K2CoO2 [P21/c] | r2SCAN+U | highest phonon frequency ω_max: 745 1/cm | highest Γ-point LO phonon wavenumber: 745 1/cm | phonon band center: 229 1/cm | first-moment Debye temperature: 440 K | maximum phonon gap width Δω_max: 95 1/cm | ZPVE: 42.6 meV per atom
AgVTeO6 [P-31c] | r2SCAN (remark: has imaginary modes; may be too low, without LO-TO splitting) | highest phonon frequency ω_max: 713 1/cm
CaLa2PtO6 [P21/c] | r2SCAN | highest phonon frequency ω_max: 656 1/cm | highest Γ-point LO phonon wavenumber: 653 1/cm | phonon band center: 308 1/cm | first-moment Debye temperature: 590 K | maximum phonon gap width Δω_max: 60 1/cm | ZPVE: 57.2 meV per atom
Sm2Be2GeO7 [P-421m] | r2SCAN | highest phonon frequency ω_max: 1020 1/cm | highest Γ-point LO phonon wavenumber: 1014 1/cm | phonon band center: 438 1/cm | first-moment Debye temperature: 840 K | maximum phonon gap width Δω_max: 65 1/cm | ZPVE: 81.5 meV per atom
KLi3Fe(C2O4)3 [C2/c] | r2SCAN+U | highest phonon frequency ω_max: 1725 1/cm | highest Γ-point LO phonon wavenumber: 1722 1/cm | phonon band center: 572 1/cm | first-moment Debye temperature: 1098 K | maximum phonon gap width Δω_max: 409 1/cm | ZPVE: 106.4 meV per atom
Cu2ZnSnTe2Se2 [C2] | r2SCAN+rVV10 (remark: may be too low, without LO-TO splitting) | highest phonon frequency ω_max: 230 1/cm
SnClF [Pnma] | r2SCAN+rVV10 | highest phonon frequency ω_max: 394 1/cm | highest Γ-point LO phonon wavenumber: 394 1/cm | phonon band center: 159 1/cm | first-moment Debye temperature: 305 K | maximum phonon gap width Δω_max: 0 1/cm | ZPVE: 29.6 meV per atom
Cu3TaTe3S [R3m] | r2SCAN+rVV10 | highest phonon frequency ω_max: 404 1/cm | highest Γ-point LO phonon wavenumber: 404 1/cm | phonon band center: 150 1/cm | first-moment Debye temperature: 289 K | maximum phonon gap width Δω_max: 137 1/cm | ZPVE: 28.0 meV per atom
La2CoGeO6 [P21/c] | r2SCAN+U | highest phonon frequency ω_max: 693 1/cm | phonon band center: 317 1/cm | first-moment Debye temperature: 609 K | maximum phonon gap width Δω_max: 18 1/cm | ZPVE: 59.0 meV per atom | mass-specific isochoric heat capacity at 298 K: 0.397 J/(g K)
TaBe3 [R-3m] | r2SCAN | highest phonon frequency ω_max: 735 1/cm | phonon band center: 424 1/cm | first-moment Debye temperature: 814 K | maximum phonon gap width Δω_max: 116 1/cm | ZPVE: 78.9 meV per atom | mass-specific isochoric heat capacity at 298 K: 0.335 J/(g K)
LaCo2Ge2 [I4/mmm] | r2SCAN | highest phonon frequency ω_max: 268 1/cm | phonon band center: 169 1/cm | first-moment Debye temperature: 324 K | maximum phonon gap width Δω_max: 0 1/cm | ZPVE: 31.4 meV per atom | mass-specific isochoric heat capacity at 298 K: 0.291 J/(g K); vs measured: Debye temperature 370 K (single crystal, calorimetric, relaxation calorimetry)
HgO2 [C2/m] | r2SCAN+rVV10 | highest phonon frequency ω_max: 876 1/cm | phonon band center: 293 1/cm | first-moment Debye temperature: 562 K | maximum phonon gap width Δω_max: 249 1/cm | ZPVE: 54.5 meV per atom | mass-specific isochoric heat capacity at 298 K: 0.260 J/(g K)
BiInTe2 [R3m] | r2SCAN+rVV10 (remark: may be too low, without LO-TO splitting) | highest phonon frequency ω_max: 135 1/cm
ErBi2O4I [P4/mmm] | r2SCAN | highest phonon frequency ω_max: 574 1/cm | phonon band center: 246 1/cm | first-moment Debye temperature: 472 K | maximum phonon gap width Δω_max: 0 1/cm | ZPVE: 45.8 meV per atom | mass-specific isochoric heat capacity at 298 K: 0.221 J/(g K)
LuV2O6 [P-1] | r2SCAN+U | highest phonon frequency ω_max: 928 1/cm | highest Γ-point LO phonon wavenumber: 917 1/cm | phonon band center: 390 1/cm | first-moment Debye temperature: 748 K | maximum phonon gap width Δω_max: 0 1/cm | ZPVE: 72.5 meV per atom
SrCaAuAs [F-43m] | r2SCAN+rVV10 | highest phonon frequency ω_max: 209 1/cm | highest Γ-point LO phonon wavenumber: 183 1/cm | phonon band center: 106 1/cm | first-moment Debye temperature: 203 K | maximum phonon gap width Δω_max: 17 1/cm | ZPVE: 19.7 meV per atom
Li2PdO2 [Immm] | r2SCAN | highest phonon frequency ω_max: 675 1/cm | highest Γ-point LO phonon wavenumber: 675 1/cm | phonon band center: 376 1/cm | first-moment Debye temperature: 721 K | maximum phonon gap width Δω_max: 0 1/cm | ZPVE: 69.9 meV per atom
Y2Pd2O5 [P42/m] | r2SCAN | highest phonon frequency ω_max: 647 1/cm | highest Γ-point LO phonon wavenumber: 647 1/cm | phonon band center: 328 1/cm | first-moment Debye temperature: 630 K | maximum phonon gap width Δω_max: 0 1/cm | ZPVE: 61.1 meV per atom
Ba3Ga2N4 [Pnna] | r2SCAN | highest phonon frequency ω_max: 611 1/cm | highest Γ-point LO phonon wavenumber: 611 1/cm | phonon band center: 257 1/cm | first-moment Debye temperature: 494 K | maximum phonon gap width Δω_max: 33 1/cm | ZPVE: 47.8 meV per atom
B33 ZrAl | r2SCAN | highest phonon frequency ω_max: 394 1/cm | phonon band center: 214 1/cm | first-moment Debye temperature: 410 K | maximum phonon gap width Δω_max: 25 1/cm | ZPVE: 39.8 meV per atom | mass-specific isochoric heat capacity at 298 K: 0.382 J/(g K)
Sr3In2P4 [Pnnm] | r2SCAN+rVV10 | highest phonon frequency ω_max: 332 1/cm | highest Γ-point LO phonon wavenumber: 332 1/cm | phonon band center: 170 1/cm | first-moment Debye temperature: 327 K | maximum phonon gap width Δω_max: 18 1/cm | ZPVE: 31.7 meV per atom
Sc5As4Te [Immm] | r2SCAN | highest phonon frequency ω_max: 285 1/cm | phonon band center: 176 1/cm | first-moment Debye temperature: 337 K | maximum phonon gap width Δω_max: 7 1/cm | ZPVE: 32.7 meV per atom | mass-specific isochoric heat capacity at 298 K: 0.358 J/(g K)
6H-CaAlSi [P63/mmc] | r2SCAN | highest phonon frequency ω_max: 458 1/cm | phonon band center: 221 1/cm | first-moment Debye temperature: 424 K | maximum phonon gap width Δω_max: 12 1/cm | ZPVE: 41.1 meV per atom | mass-specific isochoric heat capacity at 298 K: 0.703 J/(g K)
tetragonal Ru2Si3 | r2SCAN | highest phonon frequency ω_max: 529 1/cm | phonon band center: 271 1/cm | first-moment Debye temperature: 519 K | maximum phonon gap width Δω_max: 53 1/cm | ZPVE: 50.4 meV per atom | mass-specific isochoric heat capacity at 298 K: 0.372 J/(g K); vs measured: Ru2Si3 (phase not stated): Debye temperature 435 K (1.5 to 5 K)
YCr2Si2 [I4/mmm] | r2SCAN | highest phonon frequency ω_max: 439 1/cm | phonon band center: 237 1/cm | first-moment Debye temperature: 455 K | maximum phonon gap width Δω_max: 45 1/cm | ZPVE: 44.1 meV per atom | mass-specific isochoric heat capacity at 298 K: 0.444 J/(g K)
Mg2Mn3O8 [C2/m] | r2SCAN+U | highest phonon frequency ω_max: 746 1/cm | highest Γ-point LO phonon wavenumber: 734 1/cm | phonon band center: 426 1/cm | first-moment Debye temperature: 817 K | maximum phonon gap width Δω_max: 0 1/cm | ZPVE: 79.2 meV per atom
SrY2Se4 [Cmcm] | r2SCAN+rVV10 | highest phonon frequency ω_max: 255 1/cm | highest Γ-point LO phonon wavenumber: 255 1/cm | phonon band center: 132 1/cm | first-moment Debye temperature: 254 K | maximum phonon gap width Δω_max: 0 1/cm | ZPVE: 24.6 meV per atom
BaAu2GeSe3S [P1] | r2SCAN+rVV10 | highest phonon frequency ω_max: 368 1/cm | highest Γ-point LO phonon wavenumber: 368 1/cm | phonon band center: 138 1/cm | first-moment Debye temperature: 265 K | maximum phonon gap width Δω_max: 41 1/cm | ZPVE: 25.7 meV per atom
TmAsS [Pnma] | r2SCAN (remark: may be too low, without LO-TO splitting) | highest phonon frequency ω_max: 310 1/cm
CuAu-ordered CuAlSe2 | r2SCAN+rVV10 | highest phonon frequency ω_max: 388 1/cm | highest Γ-point LO phonon wavenumber: 388 1/cm | phonon band center: 173 1/cm | first-moment Debye temperature: 331 K | maximum phonon gap width Δω_max: 74 1/cm | ZPVE: 32.1 meV per atom
AuF3 [P6122] | r2SCAN+rVV10 (remark: has imaginary modes) | highest phonon frequency ω_max: 644 1/cm | highest Γ-point LO phonon wavenumber: 644 1/cm
Ba3MgIr2O9 [P-3m1] | r2SCAN (remark: may be too low, without LO-TO splitting) | highest phonon frequency ω_max: 736 1/cm